compound; space group; theory; bulk modulus [GPa]; experiment
SrLaAgTe3; P21/m; r²SCAN+rVV10; 37; -
K2Zn2Be2Si3O11; Imma, No. 74; DFT-r2SCAN; 109; -
Ba2SrGa2O6; I4/mmm; DFT-r2SCAN; 113; -
Mg2Ga2Te5; P-3m1, No. 164; r²SCAN+rVV10; 32; -
Ni2Si (dinickel silicide); Cmcm, No. 63; DFT-r2SCAN; 222; Ni2Si (orthorhombic Pbnm, Pnma): bulk modulus = 147 GPa (x-ray diffraction)
grossite calcium dialuminate; -; DFT-r2SCAN; 124; bulk modulus = 123 GPa (single crystal, high-pressure synchrotron single-crystal X-ray diffraction)
MgSn2Se4; C2, No. 5; r²SCAN+rVV10; 22; -
Sc2MgSn; P4/mmm, No. 123; DFT-r2SCAN; 66; -
Ni2CoO3; P6_3/mmc, No. 194; r²SCAN+U; 205; -
CaGeSiO5; C2/c, No. 15; DFT-r2SCAN; 157; -
Ba2Zn4InAl3; P-4m2, No. 115; DFT-r2SCAN; 51; -
BaPt2O6; P-31m; DFT-r2SCAN; 96; -
CoCu3; R-3m, No. 166; DFT-r2SCAN; 171; -
BiScO3 (bismuth scandate); R3c, No. 161; DFT-r2SCAN; 95; -
Li2La2Ge3; Cmcm, No. 63; DFT-r2SCAN; 62; -
LaPt2Si2; P4/nmm, No. 129; DFT-r2SCAN; 152; -
TaNbWSi6; Fmm2, No. 42; MACE-MPA-0 (machine-learned potential); 233; -
CuNiP; F-43m, No. 216; WC; 178; -
K2S; P-62m; r²SCAN+rVV10; 24; -
Ca4AuZn; P4/mmm, No. 123; DFT-r2SCAN; 30; -
TaO(AsO4); P4/n; DFT-r2SCAN; 76; -
α-arsenic telluride; -; AM05, Reuss's bound, as under hydrostatic pressure; 17; bulk modulus = 24 GPa (powder, high-pressure X-ray diffraction)
CaRh6In5; Cmmm, No. 65; DFT-r2SCAN; 150; -
CaIn5Pb2; P4/mmm, No. 123; DFT-PBEsol; 43; -